DFT (r2SCAN) run on KI3O8 [P-42_1m, #113] finished: magnetic moment per atom = 0.00 Bohr magnetons per atom
DFT-PBE run on RbCd4As3 (rubidium cadmium arsenide) [R-3m, #166], (11-20) surface plane, slab thickness = 4.5 Å finished: E_vac − E_CBM = 2.60 eV
DFT (r2SCAN) run on PtNiSi2 (platinum nickel silicide) [Pmn2_1, #31], (100) surface plane, slab thickness = 10.5 Å finished: electron work function = 4.96 eV
an optimally tuned hybrid run on tetragonal potassium azide finished: calculated VBM–CBM gap = 7.70 eV
DFT (r2SCAN) run on LaAgCdP2 (lanthanum silver cadmium phosphide) [P3m1, #156] finished: ε_∞ = 13.24, frequency of the lowest Γ-point optical mode = 69 1/cm, ω_max(Γ) with LO–TO splitting = 290 1/cm
DFT-PBE run on SnGe3Si2N8 [Pm], neutral Si vacancy (site 1 of 2), 28-atom cell finished: average outward displacement of the defect's nearest neighbors = 0.010 angstrom, maximum host-atom displacement Δr_max = 0.326 angstrom
DFT (r2SCAN) run on molysite (ferric chloride) [R-3, #148] finished: volume = 24.4 Å^3/atom [lab value: volume = 23.12 Å³/atom (diffraction)]
PW91 run on GaTi2C MAX phase finished: average DOS within approximately ±0.2 eV of the Fermi level = 0.345 states/eV per atom
DFT (r2SCAN) run on Gd2CdSe4 (gadolinium cadmium selenide) [I-42d, #122] finished: volume = 28.6 Å^3/atom
r²SCAN+rVV10 run on vanadyl phosphate [C2/m, #12] finished: magnetic moment per atom = 0.00 Bohr magnetons per atom
PBEsol with the coupling to phonons run on Ra-Ag-Tl compound RaAg2Tl [Pmma, #51] finished: electronic specific heat coefficient γ = 7.48 mJ/(mol K²)
DFT-PBEsol run on α-beryllium sulfate, under biaxial strain of -2.4% in the (001) plane finished: electron band mass = 0.61 m₀
r²SCAN+rVV10 run on indium(I) bromide [I4_1/amd, #141] finished: electron band mass = 0.28 m₀
r²SCAN+rVV10 run on Li2HgSc2Te5 (lithium mercury scandium telluride) [R3m, #160] finished: formation energy ΔE_cp relative to the most competing phases = 40 meV atom⁻¹
DFT (r2SCAN) run on Hf3Zr3ReSb2 (hafnium zirconium rhenium antimonide) [P-62m, #189] (remark: the magnetic order is undecided) finished: maximum magnetic moment on an individual atom = 0.05 μ_B, saturation magnetization = 0.02 T, absolute spin polarisation at the Fermi level = 23 %, energetic preference for ferromagnetism over the lowest-lying alternative ordering = 0.4 meV per magnetic atom
MACE-MPA-0 (machine-learned potential) run on SnSi3C2Ge2 [Pmm2], +3% biaxial strain in the (001) plane (remark: doubtful: it relaxed to a cell whose proportions differ from the given one's by over 8%) finished: volume = 17.1 Å^3/atom
hybrid DFT (HSE06) run on Rb2PtCl6 [Fm-3m] finished: calculated VBM–CBM gap = 3.16 eV
DFT-PBE run on Hf4Mn7Si6 (hafnium manganese silicide) [Im-3m, #229] finished: volume = 14.3 Å^3/atom
DFT (r2SCAN) run on Pt-Zn-In compound PtZnIn2 [Cmcm, #63] finished: formation energy from the elements = -0.33 eV/atom
RPBE run on zinc-blende GaP [F-43m] finished: volume = 21.8 Å^3/atom [lab value: volume = 20.24 Å³/atom (diffraction)]
r²SCAN+D4 run on BiCdO3 (bismuth cadmium oxide) [P2_1/c, #14] finished: magnetic moment per atom = 0.00 Bohr magnetons per atom
PBEsol, Reuss's bound at 300 K run on TaIr [P4/mmm] finished: PBEsol Reuss bulk modulus K_R at 300 K = 290 GPa
DFT (r2SCAN) run on Co2AlSi2 [P-3m1] finished: mass per unit volume = 5.55 g/cm³, formation energy ΔE_cp relative to the most competing phases = 7 meV atom⁻¹, cohesion energy = 4.93 eV/atom, Fermi-level density of states = 0.28 per eV per atom
r²SCAN+rVV10 run on Na-In-Sn compound Na2InSn [Pmmm, #47] finished: smallest principal value of ħω_p = 5.44 eV, flat-surface solar absorptance = 20 %, −ε′/ε″ (633 nm) = 4.71, reflectance at 633 nm = 63 %, daylight transmittance at a film thickness of 10 nm = 59 %, ΔR between polarizations at 633 nm = 90 points
PET-OMAD-S (machine-learned potential) run on Ta2VB6 (tantalum vanadium boride) [R-3m, #166] finished: polycrystalline transverse sound velocity = 4.524 km s⁻¹, elastic Debye temperature θ_D = 723.0 K
r²SCAN+rVV10 run on TlCu3S2 (thallium copper sulfide) [C2/m, #12] finished: magnetic moment per atom = 0.00 Bohr magnetons per atom
hybrid DFT (HSE06) run on Tl3ZnBr5 [I4/mcm] finished: calculated direct band gap = 3.69 eV, calculated band gap with SOC = 3.36 eV
DFT (r2SCAN) run on KNi2S3 (potassium nickel sulfide) [P-3m1, #164] finished: mass per unit volume = 3.40 g/cm³, formation energy ΔE_cp relative to the most competing phases = 17 meV atom⁻¹, cohesion energy = 3.91 eV/atom
DFT-PBEsol run on Mo3TiN4 [Pm-3m] finished: calculated VBM–CBM gap = 0.00 eV
r²SCAN+D4 run on ZnBiO2Cl [Pmmn, #59] finished: mass per unit volume = 6.57 g/cm³, formation energy ΔE_cp relative to the most competing phases = 270 meV atom⁻¹
DFT (r2SCAN) run on Pt-Cu-Be compound PtCuBe4 [F222, #22] finished: mass per unit volume = 8.26 g/cm³, cohesion energy = 4.45 eV/atom, Fermi-level density of states = 0.23 per eV per atom
hybrid DFT (HSE06) run on W2Mo3Se2S8 [P3m1] finished: calculated direct band gap = 1.09 eV